We ran r2SCAN+rVV10 on Ti2PdIrSiGe (Pm) (1 + 1 superlattice) and found that its volume is 14.8 Å³/atom.
When Sr2SbI (R-3m) is calculated with PET-OMAD-S (machine-learned potential), the volume is 38.2 Å³/atom.
When Ba$_{5}$Bi$_{2}$O$_{2}$ (Ima2) is calculated with r2SCAN meta-GGA, the volume is 36.1 Å³/atom.
When Mg$_{8}$Au$_{3}$Bi$_{2}$ (Cmmm) is calculated with SevenNet-l3i5 (machine-learned potential), the volume is 24.3 Å³/atom.
When Mg$_{2}$Pt$_{4}$B (Cmmm) (pressurized to 9 GPa) is calculated with HSE06 hybrid DFT, the volume is 14.2 Å³/atom.
When B2 AuMg (Pm-3m) is calculated with DFT (PBEsol), the volume is 17.3 Å³/atom. Experiment gives it a volume of 17.48 Å³/atom (diffraction).
We ran PET-OMAD-S (machine-learned potential) on rock-salt YN (Fm-3m) (uniaxially strained by +1.5% along [001]) and found that its volume is 14.4 Å³/atom. Experimentally, unstrained YN (Fm-3m) has a volume of 14.65 Å³/atom (diffraction).
When PbHg$_{4}$Se$_{5}$ (I-4m2) is calculated with DFT (PBEsol), the volume is 30.8 Å³/atom.
We ran HSE06 hybrid DFT on PtAl2In2Ga (P-4m2) and found that its volume is 20.5 Å³/atom.
We ran r2SCAN meta-GGA on Ag5Zn (P-62m) and found that its volume is 16.8 Å³/atom.
We ran PET-MAD-S 1.6+D3(BJ) (machine-learned potential) on AgAlSiSe$_{4}$ (I-4) and found that its volume is 24.1 Å³/atom.
We ran r2SCAN meta-GGA on HfTi$_{5}$Rh$_{6}$ (Immm) and found that its volume is 15.1 Å³/atom.
We ran r2SCAN meta-GGA on Au$_{3}$Bi (R-3m) and found that its volume is 21.1 Å³/atom.
When Ta2VAu2 (I4/mmm) is calculated with r2SCAN meta-GGA, the volume is 16.7 Å³/atom.
When MgTlO$_{6}$Br (P-31c) is calculated with DFT (PBEsol), the volume is 11.6 Å³/atom.
We ran r2SCAN meta-GGA on Sc4RhPd2 (R-3m) and found that its volume is 19.4 Å³/atom.
We ran r2SCAN+rVV10 on Ta$_{2}$MoSe$_{2}$S$_{4}$ (P3m1) and found that its volume is 20.5 Å³/atom.
When Y$_{4}$Ag$_{2}$In$_{5}$ (P2/m) is calculated with r2SCAN meta-GGA, the volume is 25.0 Å³/atom.
We ran rev-vdW-DF2 on ordered CGe$_{0.5}$Si$_{0.5}$ (R3m) and found that its volume is 12.1 Å³/atom.
When Gd$_{3}$MnB$_{7}$ (Cmcm) is calculated with r2SCAN meta-GGA, the volume is 11.8 Å³/atom.
We ran r2SCAN+rVV10 on TlCuHgS$_{2}$ (P2/c) and found that its volume is 24.1 Å³/atom.
When Pb$_{3}$S$_{2}$Se (I4/mmm) (pressurized to 1 GPa) is calculated with r2SCAN meta-GGA, the volume is 27.2 Å³/atom.
When siderite (FeCO$_{3}$) (R-3c) is calculated with DFT (PBE), the volume is 9.9 Å³/atom. As measured, FeCO3 (R-3c) has a volume of 9.75 Å³/atom (diffraction).
We ran r2SCAN+rVV10 on BaC2S2O6F6 (C2/c) and found that its volume is 13.6 Å³/atom. As measured, BaC2S2O6F6 (C2/c) has a volume of 14.97 Å³/atom (diffraction).
We ran DFT (PBEsol) on NiNbGe$_{2}$ (P4/nmm) (↑↓↑↓ spin stacking of (110) planes) and found that its volume is 14.6 Å³/atom.
When ordered Mg$_{2.5}$Zn$_{0.5}$In (P6$_{3}$/mmc) is calculated with r2SCAN meta-GGA, the volume is 22.9 Å³/atom.
When Co$_{6}$PtGe$_{4}$ (P3m1) ((0001) biaxial strain, ε = +3%) is calculated with HSE06 hybrid DFT (remark: doubtful: this method may have relaxed the cell to another structure than the given one), the volume is 14.2 Å³/atom.
When Cu$_{3}$IrO$_{5}$ (P2/m) is calculated with r2SCAN meta-GGA, the volume is 10.8 Å³/atom.
We ran HSE06+D3 on C$_{6}$H$_{5}$BrN$_{2}$ (P-1) (pressurized to 4 GPa) and found that its volume is 10.0 Å³/atom.
When Sn$_{3}$CdZn$_{2}$O$_{6}$ (P3m1) is calculated with r2SCAN meta-GGA, the volume is 16.5 Å³/atom.
When ordered IrIn$_{0.5}$Al$_{0.5}$ (P4/mmm) is calculated with MACE-MPA-0 (machine-learned potential), the volume is 15.4 Å³/atom.
When Cu$_{5}$Sn (F-43m) is calculated with r2SCAN meta-GGA, the volume is 13.4 Å³/atom.